Computed values

When MoAlB (Cmcm) is measured, the formation enthalpy is -132 kJ/mol, or -0.456 eV/atom (layered orthorhombic MoAlB, ceramic, 298 K, thermal analysis and calorimetry with literature data for MoB and Al). Within DFT (r2SCAN), MoAlB MAB phase is found to have a formation enthalpy of -0.48 eV/atom.
Within DFT (r2SCAN), tetragonal Mg3VRh4 (space group P4/mmm) is found to have a formation enthalpy of -0.55 eV/atom.
cubic Cu6AlGaPtO8 (space group F-43m) was studied in DFT (r2SCAN), where its formation enthalpy equals -0.92 eV/atom.
Within r2SCAN+U, Ni2CoMoO6 (space group P-1) is found to have a formation enthalpy of -1.47 eV/atom.
Within DFT-LDA, hexagonal AlP5N5As (space group P-6m2) (remark: doubtful: it includes the strain energy of another functional's geometry) is found to have a formation enthalpy of 0.81 eV/atom.
triclinic C14H18CuMo4N10O13 (space group P-1) was studied in r2SCAN+rVV10, where its formation enthalpy equals -0.60 eV/atom.
Within DFT (r2SCAN), hexagonal Ti4SiC2Sb (space group P-6m2) is found to have a formation enthalpy of -0.79 eV/atom.
When P4S10 (P-1) is measured, the formation enthalpy is -309 kJ/mol, or -0.22876 eV/atom (298 K). Within r2SCAN+D4, P4S10 (space group R3) is found to have a formation enthalpy of -0.18 eV/atom.
As measured, H2SeO4 (P212121) has a formation enthalpy of -130.23 kcal/mol (298 K). Within r2SCAN+rVV10, orthorhombic H2SeO4 (space group P2_12_12_1) is found to have a formation enthalpy of -0.78 eV/atom.
Experimentally, FeSiO3 (Pbca) has a formation enthalpy of -1194.4 kJ/mol (ferrosilite, 298.15 K). Within HSE06+D3, orthoferrosilite (iron(II) metasilicate) (remark: D3 may have made this false) is found to have a formation enthalpy of -2.46 eV/atom.
trigonal Zr3Co8In (space group P3m1) (FM ordering) was studied in DFT (PBEsol), where its formation enthalpy equals -0.30 eV/atom.
Within r2SCAN+rVV10, monoclinic K2TlInI4 (space group P2/m) is found to have a formation enthalpy of -1.13 eV/atom.